First-principles data

monticellite (CaMgSiO4) (Pnma) by r2SCAN => second-order elastic constant C11 156 GPa, second-order elastic constant C12 80.4 GPa, second-order elastic constant C13 61.3 GPa, second-order elastic constant C22 189 GPa, second-order elastic constant C23 73.5 GPa, second-order elastic constant C33 232 GPa
RbNp(PO4)2 (C2/m) by r²SCAN shifted to the HSE06 gap => index of refraction at 589 nm for light polarized 12° from the c-axis 1.74, refractive index n_b at 589 nm 1.75, RI at 589 nm (vibration direction 17° from a) 1.80
CaMnFeGe2 (I-4m2) by r2SCAN => ρλ along the worst axis 626 ×10⁻¹⁶ Ω m²
Li6Ho(BO3)3 (P2_1/c) by r2SCAN => B–O nearest-neighbor distance 1.35 angstrom, Li–O nearest-neighbor distance 1.84 angstrom, Ho–O nearest-neighbor distance 2.27 angstrom
Ba2NiPaO6 (Fm-3m) by r2SCAN => Curie transition temperature 274 K, mean-field ordering temperature 347 K, Weiss temperature 347 K
Ag2Mo3Te3O16 (C2), electrons by r²SCAN + spin-orbit coupling => thermopower at 300 K for a doping level of 1e+18 cm⁻³ -597 μV/K, thermopower at 300 K for a doping level of 1e+19 cm⁻³ -399 μV/K, thermopower at 300 K for a doping level of 1e+20 cm⁻³ -207 μV/K, thermopower at 300 K for a doping level of 1e+21 cm⁻³ -46 μV/K
SrB2S4 (P2_1/c), B antisite on the S site, site 4e at 0.47 0.2 0.06 by r²SCAN with HSE06 band edges (remark: further charges may be stable) => number of unpaired electrons per defect of charge +3 0.00, number of unpaired electrons per defect of charge +2 1, number of unpaired electrons per defect of charge +1 0.00, number of unpaired electrons per defect of charge -1 0.00, number of unpaired electrons per defect of charge -2 1
Sr3SiO (Pnma), interstitial H by r²SCAN+rVV10 with HSE06 band edges (remark: further charges may be stable) => (1+/1-) CTL above the VBM 0.56 eV, (1+/1-) CTL below the CBM 0.15 eV
AgCuCdSiSe4 (I-4) by DD-RSH-CAM with spin-orbit coupling => calculated band gap 1.77 eV
non-crystalline Zr0.5Bi0.28Ti0.22O1.86 by r²SCAN+rVV10 (remark: a learned potential made the glass) => harmonic lattice specific heat C_V at 100 K 0.162 J g⁻¹ K⁻¹, harmonic lattice specific heat C_V at 150 K 0.242 J g⁻¹ K⁻¹, harmonic lattice specific heat C_V at 200 K 0.304 J g⁻¹ K⁻¹, harmonic lattice specific heat C_V at 250 K 0.350 J g⁻¹ K⁻¹, harmonic lattice specific heat C_V at 300 K 0.382 J g⁻¹ K⁻¹, harmonic lattice specific heat C_V at 400 K 0.422 J g⁻¹ K⁻¹
Ba2IrPt3Ge4 (P-4m2) by r2SCAN => Bader volume averaged over Ba sites 23.4 Å3, Bader volume averaged over Ir sites 22.8 Å3, Bader volume averaged over Pt sites 23.8 Å3, Bader volume averaged over Ge sites 16.4 Å3
MnAlSi (I4mm), electrons by HSE06 + spin-orbit coupling => thermopower at 600 K for a doping level of 1e+18 cm⁻³ -731 μV/K, thermopower at 600 K for a doping level of 1e+19 cm⁻³ -533 μV/K, thermopower at 600 K for a doping level of 1e+20 cm⁻³ -339 μV/K, thermopower at 600 K for a doping level of 1e+21 cm⁻³ -166 μV/K
CaNi4O8 (R-3m) by r²SCAN+U => gravimetric capacity when filled with Li 129 mAh/g
NaTlO2 (101) surface (I4_1/amd), 8.5 Å film by r2SCAN => ⟨d_NN⟩ 2.169 angstrom, film thickness (nucleus to nucleus) 7.398 angstrom, minimum interatomic distance 2.060 angstrom
Ba2ZrRuO6 (Fm-3m) by r2SCAN => Ru–O nearest-neighbor distance 2.00 angstrom, Zr–O nearest-neighbor distance 2.09 angstrom, Ba–O nearest-neighbor distance 2.90 angstrom
LaCuZn (P-62m) by r2SCAN => lanthanum 5d occupation number per atom 2.6, normalized first moment of the occupied La 5d projected density of states about E_F -2.04 eV, lanthanum 4f occupation number per atom 0.2, normalized first moment of the occupied La 4f projected density of states about E_F -1.46 eV, copper 3d occupation number per atom 9.7, normalized first moment of the occupied Cu 3d projected density of states about E_F -3.37 eV
NbW2Mo9 (Immm), +1.5% biaxial strain in the (010) plane, other dimensions held by HSE06 => calculated band gap 0.00 eV
LiCuPaTe3 (Cmcm) by r²SCAN+rVV10 => Bader volume averaged over Li sites 4.6 Å3, Bader volume averaged over Cu sites 15.7 Å3, Bader volume averaged over Pa sites 22.5 Å3, Bader volume averaged over Te sites 41.5 Å3
Ca4PdGa3 (Pmm2) by r2SCAN => compression modulus 41 GPa
NbVCo2Ge2 (Pm) by r2SCAN => effective mass of electrons 0.50 m_e
Mg2Ga2S5 (P-3m1) by BEEF-vdW => V/N 21.2 Å³ per atom
Mg3Ir (P6_3cm) by r2SCAN => PDOS(E_F) of iridium 5d orbitals per eV per atom of Ir 0.31
Mg8Sn2Bi (C2/m) by r2SCAN => E_form -0.10 eV atom⁻¹
rock-salt InSe (Fm-3m), +2.25% biaxial strain in the (001) plane, other dimensions held by PET-OMAD-S (machine-learned potential) (remark: without LO-TO splitting) => top zone-centre optical mode 104 cm^-1 [measured: unstrained InSe (gamma (layered), R3m): highest zone-centre phonon = 227 cm⁻¹ (Raman)]